Computed values

r2SCAN+rVV10 predicts that K3LaU2Se6 in C2/m has a formation enthalpy of -1.78 eV/atom.
r2SCAN's bands fitted to HSE06's (with spin-orbit coupling) gives Cu2MgSiTe4 in I-42m an electronic band gap used (HSE06 hybrid functional, spin-orbit effects included) of 1.36 eV.
r2SCAN gives ScMgAgIn in F-43m an In 5p orbital occupancy per atom of 3.2 and a band center ε_5p − EF of occupied In states of -2.56 eV.
HSE06 predicts that K3Na3CdCl8 in R-3m has a theoretical electronic band gap of 5.57 eV.
r2SCAN gives Li2HgAlF8 in Cmmm an E above hull of 29 meV per atom, an atomization energy per atom of 3.94 eV/atom, a volumetric mass density of 4.90 g/cm3 and an energy of formation including the spin-orbit interaction of -2.759 eV/atom.
r2SCAN gives SrAu4Ge2 in C2/m a magnitude of CQ(Ge) of 30.2 MHz and a highest ν_NQR(Ge) of 5.00 MHz.
r2SCAN predicts that SrPt4Ga2Al in R-3m has a formation enthalpy of -0.87 eV/atom.
r2SCAN predicts that La2Cu3InSn4 in P-4m2 has a La 5d orbital occupancy per atom of 2.2, a band center ε_5d − EF of occupied La states of -2.65 eV, a La 4f orbital occupancy per atom of 0.2, a band center ε_4f − EF of occupied La states of -1.65 eV, a Cu 3d orbital occupancy per atom of 9.7 and a band center ε_3d − EF of occupied Cu states of -3.51 eV.
r2SCAN predicts that a LaPd2B2C(1 1 2) slab in I4/mmm has a surface energy σ of 1.18 J/m^2.
r2SCAN+rVV10 predicts that (C4H6O6)(C4H4N2) in P1 has a hole eff. mass (2° from a) of 10 mₑ.
r2SCAN gives strontium orthogermanate in P2_1/m a lowest zone-centre optic mode frequency (negative when imaginary) of -33.14 cm^-1, an ε∞ (isotropic average) of 3.076 and an orientationally averaged refractive index in the long-wavelength limit of 1.754.
r2SCAN+rVV10 gives C17H18N2O in P-1 an O-site Vzz of -18.1 ×10²¹ V/m², a quadrupole asymmetry parameter for oxygen of 0.30, a magnitude of CQ(O) of 11.2 MHz and a highest ν_NQR(O) of 3.30 MHz.
r2SCAN+rVV10 gives GeTeSeS glass (atomic ratio Ge:Te:Se:S = 15:29:16:40) (remark: a learned potential made the glass) a specific mass of 4.03 g/cm3.
r2SCAN predicts that Ti2Nb3Cu2 in C2/m (remark: metallic, and in good metals electrons carry most of the heat) has a Pugh ratio (K/G) of 3.48, a vl of 5.21 km s⁻¹, a S-wave velocity VS of 2.38 km s⁻¹, an average sound velocity of 2.68 km s⁻¹, a Debye temperature of 317 K and a lower limit of lattice thermal conductivity of 0.88 W m⁻¹ K⁻¹.
HSE06+D3 gives BTe3O3F15 in P6_3/m (-1.5% (0001) biaxial strain) an a-axis lattice constant of 9.029 Å, a lattice constant c of 9.048 Å, a volumetric mass density of 3.778 g/cm3, an average distance from each atom to its closest neighbor of 1.746 Å, a shortest Te–neighbor distance in the first coordination shell of 1.828 Å and a largest Te–ligand distance in the first coordination shell of 1.874 Å. As measured, unstrained BTe3O3F15 (P63/m) has a = 9.218, c = 9.207 Å (diffraction).
r2SCAN gives Na4OBr2 in I4/mmm an average lattice thermal conductivity at room temperature of 1.291 W m⁻¹ K⁻¹, a κ_lat ⊥ c at room temperature of 1.512 W m⁻¹ K⁻¹, a c-axis phonon thermal conductivity κph at room temperature of 0.848 W m⁻¹ K⁻¹ and an orientation-averaged phonon thermal conductivity at room temperature for isotopically pure material of 1.292 W m⁻¹ K⁻¹.